Calculated properties

[HSE06 + SOC] AlxGa1−xN (x = 0.0625)/InxAl1−xN (x = 0.375) heterojunction on ZnO(0001): band offset CBM(In0.375Al0.625N) − CBM(Al0.0625Ga0.9375N) = -0.338 eV, calculated Eg(Al0.0625Ga0.9375N) = 3.14 eV, calculated Eg(In0.375Al0.625N) = 2.84 eV
[r2SCAN meta-GGA] HfPd5 [C2/m]: Drude plasma frequency = 4.32 eV, rms band velocity at the Fermi level = 5.70 ×10⁵ m/s, product of electrical resistivity ρ and carrier mean free path λ = 16.4 ×10⁻¹⁶ Ω m², minimum plasma frequency = 3.64 eV, maximum plasma frequency = 5.07 eV, ρ0λ along the best axis = 12.5 ×10⁻¹⁶ Ω m²
[HSE06 hybrid DFT] C28H20CuN6O8S2 [P-1]: maximum absolute site-projected moment within Cu spheres = 0.72 μ_B
[mBEEF] EuLiTeF [P4/nmm] (remark: doubtful: it includes the strain energy of another functional's geometry): formation enthalpy = -2.4 eV atom⁻¹
[r2SCAN meta-GGA] NbGe2–AlN (000-1) interface: energy per unit interface area = 2.56 J/m^2
[r2SCAN meta-GGA] Sc5ZrAl2 [Pbam]: V/N = 22 A^3/atom
[DFT (PBEsol)] In2Al4As3P3 [P3m1], -0.75% biaxial strain in the (0001) plane: harmonic mean of the directional hole effective masses = 0.246 m_e, ΔE vs. the undeformed cell = 1.295 meV atom⁻¹, avg. in-plane stress (+ = tension) = -1.176 GPa
[DFT (PBEsol)] AgHg2AlSe2S2 [P1]: formation enthalpy = -0.4 eV atom⁻¹
[r2SCAN+U] CrHfSbO6 [Pnc2]: calculated lowest direct bandgap = 2.77 eV, calculated energy gap including spin-orbit interaction = 2.75 eV
[HSE06 hybrid DFT] CdTiGa2 [P4/mmm]: density of states within about 0.2 eV of the Fermi energy = 0.279 states/eV per atom, average electron speed at the Fermi level = 7.194 10⁵ m/s, polycrystalline shear modulus in the Voigt-Reuss-Hill approximation = 54.10 GPa, Young's modulus (Voigt–Reuss–Hill average) = 137.9 GPa, C11 = 179.3 GPa, C12 = 64.81 GPa
[HLE17] Ca2Zn3Se4Te [R3m]: conduction-band effective mass = 0.24 m_e
[r2SCAN+rVV10 with HSE06 band edges] stibnite (diantimony trisulfide), Te-on-Sb substitution, site 4c at 0.03 0.25 0.17: PL FWHM (300 K, electron capture, initial charge 0) = 0.38 eV
[r2SCAN+rVV10] Mo4Te3 [P21/m]: net spin moment = 0.0 Bohr magnetons per atom
[r2SCAN+rVV10] film of Sb (0001) on TaN (10−10) (tungsten carbide type): separation work = 0.46 J/m^2, work of adhesion (limited to the metal's work of cohesion) = 0.46 J/m^2, contact angle θ = 59 degrees, interfacial distance = 2.92 Å
[r2SCAN meta-GGA] MgIn2(BO3)2 [P-1]: electron occupation of the 5s subshell per indium atom = 0.9, normalized first moment of the occupied In 5s projected density of states about the VBM = -4.41 eV, electron occupation of the 5p subshell per indium atom = 1.0, normalized first moment of the occupied In 5p projected density of states about the VBM = -3.49 eV, electron occupation of the 2p subshell per boron atom = 1.0, normalized first moment of the occupied B 2p projected density of states about the VBM = -5.52 eV
[r2SCAN meta-GGA] Cu15Si4-type Li15Ge4: Ge 4s partial density of states at the Fermi level per eV per Ge atom = 0.005, Ge 4p partial density of states at the Fermi level per eV per Ge atom = 1.36
[PET-OMAD-S (machine-learned potential)] Ga4P2BiSb [P-4m2]: polycrystalline shear modulus in the Voigt-Reuss-Hill approximation = 29.65 GPa, Young's modulus (Voigt–Reuss–Hill average) = 75.96 GPa, C11 = 103.6 GPa, C12 = 26.61 GPa, C13 = 43.64 GPa, C33 = 85.62 GPa
[r2SCAN+rVV10] La8NSe4S3 [R-3m]: unscreened intraband plasma energy = 2.47 eV, lowest principal unscreened plasma frequency = 2.29 eV, energy of the lowest-lying plasmon = 2.16 eV, width of the transparent window on the high-energy side of the plasmon = 0.00 eV, plasmonic quality factor −ε1/ε2 at 633 nm = 0.81, percentage of solar radiation absorbed by an opaque slab = 48 %
[r2SCAN meta-GGA] TmBi2O4Br [P4/mmm], at 300 K: a-axis κph within one 100 nm crystallite = 6.4 W/m·K, intragrain lattice thermal conductivity along b for a grain size of 100 nm = 6.4 W/m·K, c-axis lattice thermal conductivity of a single 100 nm grain = 0.83 W/m·K
[HSE06 + SOC] MgAuO2 [Cmmm]: intrinsic thermopower at 300 K with a scattering rate proportional to the density of states = 597 uV/K, intrinsic thermopower at 600 K with a scattering rate proportional to the density of states = 294 uV/K, intrinsic thermopower at 900 K with a scattering rate proportional to the density of states = 198 uV/K
[a hybrid's calculation of manganese's light (HSE06 ΔSCF on r2SCAN+U's structure, scaled to measurement)] wolframite-type MgWO4 [P2/c]: Mn²⁺ photoluminescence (PL) energy = 1.787 eV
[r2SCAN + SOC] monoclinic caesium hydrogen sulphate, n-type conduction: Seebeck coefficient at 600 K and a carrier concentration of 1e+18 cm⁻³ = -494 uV/K, Seebeck coefficient at 600 K and a carrier concentration of 1e+19 cm⁻³ = -298 uV/K, Seebeck coefficient at 600 K and a carrier concentration of 1e+20 cm⁻³ = -124 uV/K
[r2SCAN shifted to the HSE06 gap] SrGa4S7 [Pmn21]: refractive index n along [100] at λ = 589 nm = 2.41, n (E ∥ b, λ = 589 nm) = 2.35, refractive index along the c axis at 589 nm = 2.33
[HSE06 + SOC] In2Sn3S7 [P21/m]: undoped electrical conductivity over relaxation time at 600 K = 0.00034 ×10¹⁸ per Ω m s, undoped electrical conductivity over relaxation time at 900 K = 0.015 ×10¹⁸ per Ω m s